Computed values

zinc-blende ZnS, interstitial Cl diffusion, +1 charge state; r2SCAN; 3D migration energy barrier E_m: 0.72 eV
triclinic C12H4Cl4O2 (space group P-1); r2SCAN+rVV10; mean atomic volume: 13.1 Å³/atom
tetragonal GaInMgTe4 (space group I-4); r2SCAN+rVV10 and r2SCAN; Froehlich coupling parameter of the electron polaron: 0.554; stabilisation energy of the electron polaron: 13 meV; m*_pol (electron): 0.52 m_e; dimensionless Fröhlich hole–phonon coupling constant: 0.658; binding energy E_pol of a hole polaron: 16 meV; polaron-renormalized hole effective mass: 0.90 m_e
rock-salt InP (space group Fm-3m); r2SCAN; shear modulus: 42 GPa; elastic modulus: 109 GPa; vs measured: InP (zincblende, F-43m): shear modulus 36.5 GPa (isotropic polycrystal average), Young's modulus 92 GPa (single crystal, 300 K, any direction within (111) plane, derived from measured elastic constants, ultrasound velocity)
Sc4AuZn3 (space group P4/mmm); r2SCAN; Sc 3d projected DOS at the Fermi level (states/eV per Sc atom): 0.80; Au 5d projected DOS at the Fermi level (states/eV per Au atom): 0.084; Zn 3d projected DOS at the Fermi level (states/eV per Zn atom): 0.012
orthorhombic SnInAgS4 (space group Imma); phonons at Γ and the response to a field (r2SCAN); DC dielectric constant specified in the AMSET settings: 12.9; effective polar optical phonon energy ħω_po: 33 meV
famatinite Cu3SbS4(111); r2SCAN; surface energy σ: 0.34 J m-2
rhombohedral In4AgSbSe8 (space group R3m); r2SCAN+rVV10; average Bader volume per Ag atom: 24.2 Å³; average Bader volume per In atom: 18.3 Å³; average Bader volume per Sb atom: 21.6 Å³; average Bader volume per Se atom: 32.0 Å³
orthorhombic AuSr4N2 (space group Cmcm); r2SCAN+rVV10; EFG tensor eigenvalue V_zz for N: 0.77 ×10²¹ V/m²; EFG asymmetry (N): 0.15; modulus of the nitrogen nuclear quadrupole coupling e²Qq/h: 0.382 MHz; maximum nitrogen nuclear quadrupole resonance (NQR) frequency: 0.301 MHz
monoclinic C6FI2N3O6 (space group C2), +1% [001] uniaxial strain; HSE06+D3; calculated direct band gap: 3.231 eV; elastic strain energy: 0.036 meV per atom; uniaxial stress (+ tensile, − compressive): 0.061 GPa
tetragonal AuPd3Ti2 (space group P4mm); r2SCAN; ε_2^inter(3 eV): 24; ε_2^inter(5 eV): 9.0
tetragonal Pb2ZrTiO6 (110) [perovskite (100)] covered by tetragonal AgIn5Se8 (001); r2SCAN+rVV10 with HSE06 band edges; band offset VBM(AgIn5Se8) − VBM(Pb2ZrTiO6): -0.34 eV
CaLa2Co9 (space group R-3m); r2SCAN; modulus of the lanthanum nuclear quadrupole coupling e²Qq/h: 37.7 MHz; maximum lanthanum nuclear quadrupole resonance (NQR) frequency: 8.08 MHz
monoclinic Ni2CaO4 (space group P2/c), at a temperature of 300 K; r2SCAN+U; ω at 50% κ_ph accumulation (100 nm grains): 93 1/cm; ω at 90% κ_ph accumulation (100 nm grains): 251 1/cm
monoclinic RuTiYO6 (space group C2/m); r2SCAN, with HSE06's ε∞; total (electronic + ionic) dielectric constant: 31.1
tetragonal GaAuTe2 (space group I-42d), +2.4% [110] uniaxial strain; LDA; mean atomic volume: 28.8 Å³/atom
rhombohedral InYK2Cl6 (space group R3); r2SCAN+rVV10; hole effective mass m_h* in the (001) plane: 1.8 m_e; hole effective mass along c: 2.4 m_e
Sc2CoPtC (space group P4/mmm); r2SCAN with spin–orbit coupling; local orbital moment on Pt for spin quantisation along the a axis: 0.033 μB; local orbital moment on C for spin quantisation along the a axis: 0.003 μB
monoclinic SnVS2Se2 (space group Pm), P = 6 GPa; rVV10; mean atomic volume: 20.3 Å³/atom
tetragonal Ti4C5 (space group I4/m); PBEsol; mean atomic volume: 10.9 Å³/atom
tetragonal Sn4CaTe5 (space group I4/mmm); Boltzmann equation in r2SCAN+rVV10; proportion of κ_L due to wave-like phonon tunnelling at 300 K (Boltzmann equation, r2SCAN): 18.24 %; lattice thermal conductivity anisotropy ratio κ_max/κ_min at 300 K (BTE, r2SCAN): 2.24; lowest principal lattice thermal conductivity at 300 K from the phonon Boltzmann equation with r2SCAN force constants: 0.82 W/(m·K); average frequency-normalised phonon linewidth at 300 K (Boltzmann transport, r2SCAN): 6.00 %; average lattice thermal conductivity at 300 K from the Boltzmann transport equation with r2SCAN: 1.50 W/(m·K)
monoclinic Ca3Ba3SeS5 (space group Cm); r2SCAN; E_form: -2.39 eV per atom
trigonal ordered Mg0.25Zn0.75Se0.75Te0.25 (space group P3m1), +1% biaxial strain in (11-20), no Poisson relaxation; PET-OMAD-S (machine-learned potential) (remark: without LO-TO splitting); top zone-centre optical mode: 289 1/cm
tetragonal RuO2 (ruthenia) (space group P42/mnm); rev-vdW-DF2; density of states within about 0.2 eV of the Fermi energy: 0.580 states/eV per atom
rhombohedral Zn4BeS4Te (space group R3m), -3.6% [11-20] uniaxial strain; PET-MAD-S 1.6 (machine-learned potential); mean atomic volume: 19.9 Å³/atom
orthorhombic SrTiO3 (strontium titanium trioxide) (space group Imma), vacant Ti site; HSE06 (remark: further charges may be stable; By its imaginary polar vibration the perfect crystal would distort at 0 K, and these numbers are for the undistorted form); charge-state transition level (0/2+) referenced to the VBM: 1.09 eV; charge-state transition level (0/2+) under the CBM: 2.30 eV; charge-state transition level (4-/0) referenced to the VBM: 1.18 eV; charge-state transition level (4-/0) under the CBM: 2.20 eV
trigonal MgBaO2 (space group P3121); r2SCAN; mass density: 4.74 g/cm^3; energy relative to competing phases: 55 meV per atom; cohesive energy per atom: 5.17 eV per atom
tetragonal SnPd4Ba2As3 (space group P-4m2); r2SCAN; EFG tensor eigenvalue V_zz for Ba: -2.89 ×10²¹ V/m²; EFG asymmetry (Ba): 0.70; modulus of the barium nuclear quadrupole coupling e²Qq/h: 16.5 MHz; maximum barium nuclear quadrupole resonance (NQR) frequency: 8.89 MHz; EFG tensor eigenvalue V_zz for Sn: -20.6 ×10²¹ V/m²; EFG asymmetry (Sn): 0.00
orthorhombic PtNiY6 (space group Pmc21); r2SCAN; total spin mag. moment incl. SO coupling: 1.30 μB per formula unit
cubic Nb4Sc4Ba7RbO24(100) (space group P-43m); PBEsol; surface energy σ: 0.98 J m-2
K2U2O7 (space group P21/c), holes; HSE06 with spin–orbit coupling; S at carrier concentration 1e+18 cm⁻³ and T = 600 K: 727 μV K⁻¹; S at carrier concentration 1e+19 cm⁻³ and T = 600 K: 528 μV K⁻¹; S at carrier concentration 1e+20 cm⁻³ and T = 600 K: 331 μV K⁻¹; S at carrier concentration 1e+21 cm⁻³ and T = 600 K: 142 μV K⁻¹
rock-salt RbI (space group Fm-3m), on the r2SCAN+rVV10 structure; G0W0 and the Bethe-Salpeter equation, for the lowest exciton, which may be dark or indirect; calculated optical energy gap: 5.81 eV; vs measured: band gap 6.1 eV (rocksalt)